DFT results

Calculations on Ca2MgAg (space group P4/mmm) with r2SCAN yield an energy above hull of 48 meV/atom, a cohesive energy of 2.36 eV/atom, a states at Fermi level of 0.80 per eV per atom, an unenhanced Sommerfeld coefficient of 7.52 mJ/(mol K²) and a density of 3.14 g/cm³.
Calculations on Y4SbAs3 (space group Cmmm) with r²SCAN+rVV10 yield an energy above hull of 27 meV/atom, a cohesive energy of 5.37 eV/atom, a states at Fermi level of 0.08 per eV per atom, an unenhanced Sommerfeld coefficient of 1.60 mJ/(mol K²), a density of 5.67 g/cm³ and a formation energy with spin-orbit coupling of -1.699 eV/atom.
Calculations on AuCuNbTi (space group P4mm, tetragonal) with r2SCAN yield an energy above hull of 71 meV/atom, a cohesive energy of 4.79 eV/atom, a states at Fermi level of 0.59 per eV per atom, an unenhanced Sommerfeld coefficient of 5.52 mJ/(mol K²), a density of 10.48 g/cm³ and a formation energy with spin-orbit coupling of -0.197 eV/atom.
Calculations on MnMo4V5 (space group P4/mmm, tetragonal) with r2SCAN yield an energy above hull of 22 meV/atom, a cohesive energy of 5.04 eV/atom, a states at Fermi level of 0.62 per eV per atom, an unenhanced Sommerfeld coefficient of 14.7 mJ/(mol K²) and a density of 8.14 g/cm³.
Calculations on Sn2Rh3Sc (space group P-3m1, trigonal) with r2SCAN yield an energy above hull of 60 meV/atom, a cohesive energy of 5.21 eV/atom, a states at Fermi level of 0.63 per eV per atom, an unenhanced Sommerfeld coefficient of 8.88 mJ/(mol K²), a density of 9.79 g/cm³ and a formation energy with spin-orbit coupling of -0.725 eV/atom.
With r2SCAN, we obtain for In3Pd4 (space group R-3, rhombohedral) an energy above hull of 21 meV/atom, a cohesive energy of 3.94 eV/atom, a states at Fermi level of 0.37 per eV per atom, an unenhanced Sommerfeld coefficient of 6.02 mJ/(mol K²) and a density of 10.66 g/cm³.
In experiments on Os2Sc (P63/mmc), the Sommerfeld coefficient is 12.69 mJ/(mol K²) (from the heat capacity, on a polycrystal). With r2SCAN, we obtain for C14 Os2Sc an energy above hull of 0.0 meV/atom, a cohesive energy of 7.18 eV/atom, a states at Fermi level of 0.88 per eV per atom, an unenhanced Sommerfeld coefficient of 6.21 mJ/(mol K²), a density of 14.26 g/cm³ and a formation energy with spin-orbit coupling of -0.448 eV/atom.
With r2SCAN, we obtain for Ni5GeAs (space group P4/mmm, tetragonal) an energy above hull of 11 meV/atom, a cohesive energy of 4.52 eV/atom, a states at Fermi level of 0.60 per eV per atom, an unenhanced Sommerfeld coefficient of 9.80 mJ/(mol K²) and a density of 8.78 g/cm³.
With r²SCAN+rVV10, we obtain for Hf4InS8 (space group R-3m, rhombohedral) an energy above hull of 40 meV/atom, a cohesive energy of 5.78 eV/atom, a states at Fermi level of 0.31 per eV per atom, an unenhanced Sommerfeld coefficient of 9.5 mJ/(mol K²), a density of 5.46 g/cm³ and a formation energy with spin-orbit coupling of -1.623 eV/atom.
With r2SCAN, we obtain for IrY2Si2 (space group C2/m, monoclinic) an energy above hull of 0.0 meV/atom, a cohesive energy of 5.99 eV/atom, a states at Fermi level of 0.36 per eV per atom, an unenhanced Sommerfeld coefficient of 4.25 mJ/(mol K²), a density of 7.23 g/cm³ and a formation energy with spin-orbit coupling of -1.041 eV/atom.
With r2SCAN, we obtain for VMn2Al3 (space group P4mm) an energy above hull of 75 meV/atom, a cohesive energy of 3.92 eV/atom, a states at Fermi level of 0.39 per eV per atom, an unenhanced Sommerfeld coefficient of 5.52 mJ/(mol K²) and a density of 4.74 g/cm³.
With r²SCAN+rVV10, we obtain for VOTe (space group Pmmn, orthorhombic) an energy above hull of 167 meV/atom, a cohesive energy of 4.95 eV/atom, a states at Fermi level of 0.31 per eV per atom, an unenhanced Sommerfeld coefficient of 2.22 mJ/(mol K²), a density of 6.14 g/cm³ and a formation energy with spin-orbit coupling of -1.515 eV/atom.
With r2SCAN, we obtain for LiRhP (space group P4/nmm) an energy above hull of 82 meV/atom, a cohesive energy of 4.27 eV/atom, a states at Fermi level of 0.68 per eV per atom, an unenhanced Sommerfeld coefficient of 4.77 mJ/(mol K²) and a density of 5.21 g/cm³.
With r2SCAN, we obtain for Rh2BaB2 (space group Fddd, orthorhombic) an energy above hull of 47 meV/atom, a cohesive energy of 5.59 eV/atom, a states at Fermi level of 0.23 per eV per atom, an unenhanced Sommerfeld coefficient of 2.75 mJ/(mol K²) and a density of 7.57 g/cm³.
Calculations on Co7Mn4As6 (space group Im-3m, cubic) with r2SCAN yield an energy above hull of 43 meV/atom, a cohesive energy of 3.96 eV/atom, a states at Fermi level of 0.25 per eV per atom, an unenhanced Sommerfeld coefficient of 10.2 mJ/(mol K²) and a density of 7.85 g/cm³.
With r2SCAN, we obtain for RhSc3C4 (space group C2/m, monoclinic) an energy above hull of 0.0 meV/atom, a cohesive energy of 6.62 eV/atom, a states at Fermi level of 0.19 per eV per atom, an unenhanced Sommerfeld coefficient of 3.52 mJ/(mol K²) and a density of 5.12 g/cm³.
Calculations on Sn4Ca3Te8 (space group C2/m, monoclinic) with r²SCAN+rVV10 yield an energy above hull of 58 meV/atom, a cohesive energy of 3.57 eV/atom, a states at Fermi level of 0.23 per eV per atom, an unenhanced Sommerfeld coefficient of 8.0 mJ/(mol K²), a density of 5.40 g/cm³ and a formation energy with spin-orbit coupling of -0.859 eV/atom.
Calculations on Ti2Te2S (space group P21/m) with r2SCAN yield an energy above hull of 47 meV/atom, a cohesive energy of 4.48 eV/atom, a states at Fermi level of 0.44 per eV per atom, an unenhanced Sommerfeld coefficient of 5.15 mJ/(mol K²), a density of 5.42 g/cm³ and a formation energy with spin-orbit coupling of -1.104 eV/atom.
Calculations on Bi2Ni2Pr (space group P4/nmm, tetragonal) with r2SCAN (remark: 4f levels left out) yield an energy above hull of 117 meV/atom, a states at Fermi level of 0.43 per eV per atom, an unenhanced Sommerfeld coefficient of 5.05 mJ/(mol K²), a density of 10.33 g/cm³ and a formation energy with spin-orbit coupling of -0.327 eV/atom.
With r2SCAN, we obtain for AuHf4C2 (space group Cmcm, orthorhombic) an energy above hull of 41 meV/atom, a cohesive energy of 7.12 eV/atom, a states at Fermi level of 0.38 per eV per atom, an unenhanced Sommerfeld coefficient of 6.30 mJ/(mol K²), a density of 13.78 g/cm³ and a formation energy with spin-orbit coupling of -0.841 eV/atom.
With r2SCAN, we obtain for BaMnGa3 (space group Pm-3m) an energy above hull of 81 meV/atom, a cohesive energy of 3.12 eV/atom, a states at Fermi level of 0.09 per eV per atom, an unenhanced Sommerfeld coefficient of 1.05 mJ/(mol K²) and a density of 5.95 g/cm³.
Calculations on Al4Ga2La3 (space group C2/m, monoclinic) with r2SCAN yield an energy above hull of 12 meV/atom, a cohesive energy of 4.17 eV/atom, a states at Fermi level of 0.50 per eV per atom, an unenhanced Sommerfeld coefficient of 10.62 mJ/(mol K²) and a density of 4.89 g/cm³.
Calculations on LaSr3 (space group P-6m2, hexagonal) with r2SCAN yield an energy above hull of 47 meV/atom, a cohesive energy of 2.28 eV/atom, a states at Fermi level of 0.40 per eV per atom, an unenhanced Sommerfeld coefficient of 3.80 mJ/(mol K²) and a density of 3.27 g/cm³.
With r2SCAN, we obtain for Mg8Ag2Sn (space group C2/m) an energy above hull of 108 meV/atom, a cohesive energy of 2.12 eV/atom, a states at Fermi level of 0.33 per eV per atom, an unenhanced Sommerfeld coefficient of 8.6 mJ/(mol K²), a density of 3.62 g/cm³ and a formation energy with spin-orbit coupling of -0.059 eV/atom.
With r²SCAN+rVV10, we obtain for Ba2PdP2 (space group C2/m) an energy above hull of 58 meV/atom, a cohesive energy of 4.31 eV/atom, a states at Fermi level of 0.50 per eV per atom, an unenhanced Sommerfeld coefficient of 5.90 mJ/(mol K²) and a density of 5.56 g/cm³.
With r2SCAN, we obtain for CsCl-type ZnTb an energy above hull of 0.0 meV/atom, a states at Fermi level of 0.98 per eV per atom, an unenhanced Sommerfeld coefficient of 4.62 mJ/(mol K²), a density of 8.25 g/cm³ and a net moment without 4f moments of 0.26 μB per formula unit.
In experiments on Fe4Al13 (C2/m), the density is 3.8415 g/cm³ (monoclinic, single crystal, X-ray). Calculations on theta-Fe4Al13 (space group C2/m) with r2SCAN yield an energy above hull of 0.0 meV/atom, a cohesive energy of 4.07 eV/atom, a states at Fermi level of 0.21 per eV per atom, an unenhanced Sommerfeld coefficient of 8.3 mJ/(mol K²) and a density of 3.98 g/cm³.
With r²SCAN+rVV10, we obtain for PdNb2Se4S2 (space group C2/m, monoclinic) an energy above hull of 4 meV/atom, a cohesive energy of 4.75 eV/atom, a states at Fermi level of 0.16 per eV per atom, an unenhanced Sommerfeld coefficient of 3.42 mJ/(mol K²) and a density of 5.86 g/cm³.
With r2SCAN, we obtain for Y3Rh2PtSn3 (space group P-62m) an energy above hull of 43 meV/atom, a cohesive energy of 5.30 eV/atom, a states at Fermi level of 0.50 per eV per atom, an unenhanced Sommerfeld coefficient of 10.62 mJ/(mol K²), a density of 8.90 g/cm³ and a formation energy with spin-orbit coupling of -0.998 eV/atom.
Calculations on V2Ni6Ir (space group C2/m) with r2SCAN yield an energy above hull of 35 meV/atom, a cohesive energy of 5.14 eV/atom, a states at Fermi level of 0.97 per eV per atom, an unenhanced Sommerfeld coefficient of 20.61 mJ/(mol K²), a density of 10.54 g/cm³ and a formation energy with spin-orbit coupling of -0.215 eV/atom.
Calculations on Al5CuCoLa (space group Imm2, orthorhombic) with r2SCAN yield an energy above hull of 24 meV/atom, a cohesive energy of 4.27 eV/atom, a states at Fermi level of 0.37 per eV per atom, an unenhanced Sommerfeld coefficient of 6.88 mJ/(mol K²) and a density of 4.78 g/cm³.
Calculations on NiLuGe2 (space group Immm, orthorhombic) with r2SCAN yield an energy above hull of 0.0 meV/atom, a cohesive energy of 4.85 eV/atom, a states at Fermi level of 0.34 per eV per atom, an unenhanced Sommerfeld coefficient of 3.20 mJ/(mol K²) and a density of 9.35 g/cm³.